DFT results

According to LDA, the (010) surface plane of ordered Sc0.5Ga0.5N (Pmmn) (slab thickness = 6.7 Å) has a calculated energy band gap of 1.5 eV.

According to PBEsol, antimony substituting for silicon (next to 4 Ge, 3 Nb, 1 Si and 2 W) in NbWGeSi3 (Pm) (on 1 of 12 sublattice sites) has a near-Fermi-level density of states (DOS, window half-width ≈ 0.4 eV) of 0.272 states/eV per atom.

In the lab, ZnO (P63mc) shows a Young's modulus of 122 GPa (single crystal). In the lab, ZnO (wurtzite, P63mc) shows a shear modulus of 44 GPa (ceramic). According to r2SCAN, zincblende ZnO has a VRH shear modulus G of 40.46 GPa, an E_Hill of 111.3 GPa and an energy difference ΔE with respect to the wurtzite phase of 9.07 meV/atom.

At the rev-vdW-DF2 level, a sheet of CdI2-type GeI2 (P-3m1) (1 layer) shows an energy of cleavage of 0.2 J m⁻².

In the lab, Rb2PbO3 (Cmc21) shows a volume of 20.34 Å³/atom (diffraction). At the HSE06 level, Rb2PbO3 (Cmc2_1) shows an atomic volume of 21 A^3/atom.

At the r2SCAN level, LiC2O2 (I-4) shows an optical dielectric constant calculated with r2SCAN of 3.11.

At the r2SCAN level, MnCoRh3Be (P4/nmm) shows an atomic volume of 12 A^3/atom.

According to r2SCAN, ThRu2Si2 (I4/mmm) has a resistivity ρ at 300 K of 18 uOhm cm.

At the r²SCAN+rVV10 level, KCuAl2SeS3 (Ama2) (remark: or more) shows a maximum eigenvalue of the hole effective-mass tensor of 50 m_0.

At the G0W0 from r²SCAN level, AgZnGaS3 (Cm) shows a minimum direct band gap Eg (G0W0 on r2SCAN) of 2.13 eV and an Eg,dir − Eg (G0W0 on r2SCAN) of 0.04 eV.

According to PET-OMat-S (machine-learned potential), CoTe (P6_3/mmc) has a lowest ω_opt(Γ) (< 0 if imaginary) of 94.37 cm^-1.

At the non-SCC DFTB (tight binding) level, SiC (P63/mmc) (-1% uniaxial strain along [11-20]) shows a lowest ω_opt(Γ) (< 0 if imaginary) of 439.3 cm^-1.

At the r2SCAN level, Hg3S2F2 (I2_13) shows a frequency of the highest optical mode at q = 0 neglecting LO–TO splitting of 322 cm^-1, a frequency of the most intense IR-active mode of 115 cm^-1, a relative contribution of the strongest band to the total infrared intensity of 34 %, a maximum IR mode intensity of 490 km/mol per formula unit and a total IR intensity per unit volume of 10.51 km/mol per Å³.

At the PBE+U level, Mn2F5 (C2/m) shows a largest local moment of 4.15 μ_B, a saturation magnetization of 0.00 T and a FM stabilisation energy against the most favourable competing order of -7 meV per magnetic atom.

At the diffusion Monte Carlo on cohesion (with LDA's fixed nodes, against r²SCAN) level, wurtzite-derived BeSiN2 shows a ΔE_coh (DMC − DFT) of -0.03 eV/atom.

According to r²SCAN+rVV10, Bi3O4Br (P4/mmm) has a shear elastic modulus of 39 GPa and a Young's modulus of 99 GPa.

As measured, unstrained B6P (R-3m) has a thermal conductivity of 0.38 W/(cm K) (polycrystal, 298 K, impure oligocrystalline sample). As measured, unstrained B6P (rhombohedral, R-3m) has a thermal conductivity of 0.38 W/(cm K). As measured, unstrained B6P (boron carbide type, R-3m) has a thermal conductivity of 38 W/(m K) (polycrystal, 300 K). At the PET-OMat-S (machine-learned potential) level, B6P (R-3m) (-1.2% biaxial strain in the (0001) plane) shows an average κL at 300 K of 199.4 W/m-K, a κL perpendicular to c at 300 K of 209.8 W/m-K, a c-axis lattice thermal conductivity at 300 K of 178.5 W/m-K and an average lattice thermal conductivity of the isotopically pure crystal at 300 K of 227.6 W/m-K.

According to r2SCAN, LiAuF4 (C2/c) has a B0 of 31 GPa.

At the PBEsol level, Zr2NbP3 (P6_3/mmc) shows a heat of formation of -1.2 eV/atom.

According to PBEsol, ZrO2 (P42/nmc) (+1% uniaxial strain along [110]) has an average lateral strain of -0.195 %.

At the r²SCAN+U level, BaNiF5 (C2/m) shows a B0 of 54 GPa.

According to r2SCAN, Nb3Mn2FeB4 (Pmmn) has a density ρ of 7.12 g/cm3, an energy relative to the most stable decomposition products of 39 meV/atom, an E_coh per atom of 6.08 eV/atom and a DOS(EF) of 0.38 per eV per atom.

Experiment gives SiO2 (amorphous) an electron mass of 0.5 m_e (film, tunnelling effective mass, thermally grown thin oxide, Fowler-Nordheim tunnelling). At the rSCAN level, beta-cristobalite SiO2 (I-42d) (biaxially strained by +1% in the (001) plane) shows an electron band mass of 0.55 m_0.

At the r²SCAN+rVV10 level, Tl2(IO3)I (C2/m) shows a net magnetic moment μ of 0.0 μ_B/atom.